formula; space group; case; theory; remark; result; experiment
rhombohedral BaTiO₃; -; +0.8% biaxial strain in the (0001) plane; DFT-PBEsol; -; "ΔE vs. the undeformed cell 1.638 meV atom⁻¹; mean in-plane stress σ∥ (positive = tensile) 2.524 GPa"; -
BaCaMgSbP; Cmc2₁, No. 36; phosphorus-site oxygen; DFT-HSE06; -; "ε(0/+) − Ev 0.97 eV; Ec − ε(0/+) 0.33 eV"; -
Ca₂MgSn; Fm-3m, No. 225; -; DFT-r2SCAN; -; "nearest-neighbour bond length d(Ca–Mg) 3.33 Å; nearest-neighbour bond length d(Ca–Sn) 3.33 Å"; -
hawleyite (CdS); -; +4.5% shear strain between [001] and [110]; DFT-PBEsol; -; lowest zone-center optical phonon frequency (negative if imaginary) 231.5 cm^-1; -
film of Os(0001) on MoB(110); -; -; r2SCAN+rVV10; -; "W_sep 4.59 J/m^2; min(W_sep, 2γ_metal) 4.59 J/m^2; equilibrium contact angle 75 degrees; interface distance d_int 1.74 Å"; -
KVSe₂; R-3m, No. 166; -; DFT-r2SCAN; -; "hole effective mass in the ab plane 1.8 m₀; c-axis hole mass mh,c 4.6 m₀"; -
Ba₆RhAgAu; P-31c, No. 163; -; DFT-r2SCAN; -; "principal component of the electric field gradient at the silver site -0.14 ×10²¹ V/m²; EFG asymmetry parameter η at the Ag site 0.00"; -
(100)-oriented NiCr₂S₄ surface; C2/m, No. 12; terminated by half a layer of Ni, with S beneath, from the bulk band edges; DFT-HSE06; -; surface ionization potential (IP) 6.33 eV; -
OsF₆; R-3, No. 148; -; rVV10; -; total magnetic moment per atom 0.29 μ_B/atom; -
Y₂MoO₆; I4₁/acd, No. 142; -; DFT-r2SCAN; -; "F_vib(50 K) 67 meV atom⁻¹; F_vib(100 K) 65 meV atom⁻¹; F_vib(200 K) 56 meV atom⁻¹; F_vib(298 K) 38 meV atom⁻¹; F_vib(600 K) -51 meV atom⁻¹; F_vib(1000 K) -223 meV atom⁻¹"; -
CaGeSe₂; Pm, No. 6; electrons in the conduction band; r2SCAN+SOC; The undoped crystal's own electrons and holes change the coefficient by 10 μV/K or more up to 10¹⁸ per cm³ at 900 K, and the second set's often at heavier doping and lower temperature too. Those values hang on the gap, and on giving electrons and holes the same relaxation time. r2SCAN usually makes a gap too narrow. HSE06 gives these bands a gap of 1.05 eV; "maximum PF/τ at 300 K 5.9 ×10¹⁰ W/(m K² s); maximum PF/τ at 600 K 24 ×10¹⁰ W/(m K² s); maximum PF/τ at 900 K 54 ×10¹⁰ W/(m K² s)"; -
schafarzikite (FeSb₂O₄); -; -; r2SCAN+U+rVV10; -; "site magnetic moment (max.) 3.46 μB; net magnetization 0.00 T; energy by which FM order is favored over the best competing order -17 meV per magnetic atom"; ordered moment = 3.8 μB (for Fe, 4.2 K, neutron powder diffraction)
K₂SrMgSb₂; Pmc2₁, No. 26; -; r2SCAN+rVV10; -; "Mg quadrupolar coupling magnitude 3.60 MHz; frequency of the uppermost Mg NQR line 0.999 MHz"; -
columbite-type MgV₂O₆; -; vanadium self-interstitial; DFT-HSE06; further charges may be stable; "ε(4+/5+) − Ev 1.74 eV; Ec − ε(4+/5+) 1.82 eV; ε(0/4+) − Ev 2.23 eV; Ec − ε(0/4+) 1.33 eV"; -
chalcocyanite (CuSO₄); -; -; vdW-DF2; in its own antiferromagnetic order; total magnetic moment per atom 0.00 μ_B/atom; -
Sr₃AsN; Pnma, No. 62; -; r2SCAN+rVV10; -; formation enthalpy -1.14 eV per atom; -
Cr₅Au₃; P4/mmm, No. 123; -; MACE-MPA-0 (machine-learned potential); -; bulk modulus B0 113 GPa; -
GeSe₂; Ibam, No. 72; -; r2SCAN+rVV10; -; "formation energy relative to the convex hull 40 meV atom⁻¹; atomisation energy per atom 3.42 eV per atom; mass per unit volume 4.40 g/cm³"; "GeSe2 (amorphous): density = 4.16 g/cm³ (293 K); GeSe2 (phase not stated): cohesive energy = 3.14 eV per atom (heats of formation)"
CuZnF₅; P2₁/c, No. 14; -; r2SCAN shifted to the HSE06 gap; -; "threshold energy for direct absorption of 1 per micrometer 3.52 eV; calculated blueshift of the absorption onset from the bandgap 0.10 eV; threshold energy for direct absorption of 10 per micrometer 3.66 eV; α_dir(589 nm) 0.00 per μm; ideal solar cell efficiency η (thickness L = 0.5 μm, direct absorption) 1.2 %"; -
La₈Ga₂Sn; C2/m, No. 12; -; DFT-r2SCAN; -; "bare plasma frequency ωpl 2.08 eV; root mean square (RMS) electron velocity on the Fermi surface 2.50 ×10⁵ m/s; bulk resistivity × electron mean free path 30.4 ×10⁻¹⁶ Ω m²; smallest intraband plasma frequency 1.81 eV; maximum plasma energy ħω_p 2.37 eV; ρλ product along the best axis 23.5 ×10⁻¹⁶ Ω m²"; -
Ti₃Nb₃Pb₂; R32, No. 155; -; DFT-HSE06; -; "average DOS within approximately ±0.2 eV of the Fermi level 0.571 states/eV per atom; spin polarisation in the vicinity of the Fermi level -7.98 %; largest atomic spin magnetic moment 0.698 μB"; -
AgSnO(AsO₄); C2/c, No. 15; interstitial hydrogen atom, in equilibrium with the phases into which the crystal would decompose; r2SCAN with HSE06 band edges; -; defect formation energy at mid-gap 0.49 eV; -
Ag2CoAlF7; P-1; -; r2SCAN+U; -; "nearest-neighbour bond length d(Al–F) 1.80 Å; nearest-neighbour bond length d(Co–F) 2.02 Å; nearest-neighbour bond length d(Ag–F) 2.36 Å"; -
Cu2Au2In; C2/m; -; DFT-r2SCAN; -; "elastic stiffness constant C11 126 GPa; elastic stiffness constant C12 138 GPa; elastic stiffness constant C13 113 GPa; elastic stiffness constant C22 141 GPa; elastic stiffness constant C23 119 GPa; elastic stiffness constant C33 182 GPa"; -
Cs₂AgCu₂Br₆; C2/m, No. 12; -; r2SCAN+rVV10; -; atomic volume 31.0 A^3/atom; -
K₃CaF₆; P2₁/c, No. 14; -; DFT-r2SCAN; -; formation enthalpy -2.97 eV per atom; -
a-Se₆₇Si₂₀As₁₃; -; -; r2SCAN+rVV10; a learned potential made the glass; "mass density ρm 3.672 g/cm³; elastic modulus (E) 12.015 GPa; mean coordination 2.530; average distance between bonded atoms 2.337 Å; formation energy E_f -0.260 eV per atom"; -
TlPbSeCl; R3m, No. 160; -; r2SCAN+rVV10; -; electron effective mass 0.44 m₀; -
HfFe₆Ga₆; Immm, No. 71; neutral missing gallium atom (site 1 of 3), 26-atom cell; HSEsol; -; "average DOS within approximately ±0.4 eV of the Fermi level 0.330 states/eV per atom; spin polarisation in the vicinity of the Fermi level -11.70 %; total spin magnetic moment of the cell 29.67 μB; largest atomic spin magnetic moment 2.891 μB"; -
Ni₂AuGa; P4/mmm, No. 123; -; DFT-r2SCAN; -; formation enthalpy -0.19 eV per atom; -
Cs₂NaLuAs₂; Ibam, No. 72; -; r2SCAN+rVV10; -; "Na quadrupolar coupling magnitude 2.28 MHz; frequency of the uppermost Na NQR line 1.30 MHz; principal component of the electric field gradient at the lutetium site -13.4 ×10²¹ V/m²; EFG asymmetry parameter η at the Lu site 0.52; Lu quadrupolar coupling magnitude 1134 MHz; frequency of the uppermost Lu NQR line 236 MHz"; -
Na₄Y₃SbTe₈; R-3m, No. 166; -; r2SCAN+rVV10; -; "principal component of the electric field gradient at the yttrium site -0.38 ×10²¹ V/m²; EFG asymmetry parameter η at the Y site 0.98; principal component of the electric field gradient at the antimony site -2.63 ×10²¹ V/m²; EFG asymmetry parameter η at the Sb site 0.00; Sb quadrupolar coupling magnitude 34.6 MHz; frequency of the uppermost Sb NQR line 10.4 MHz"; -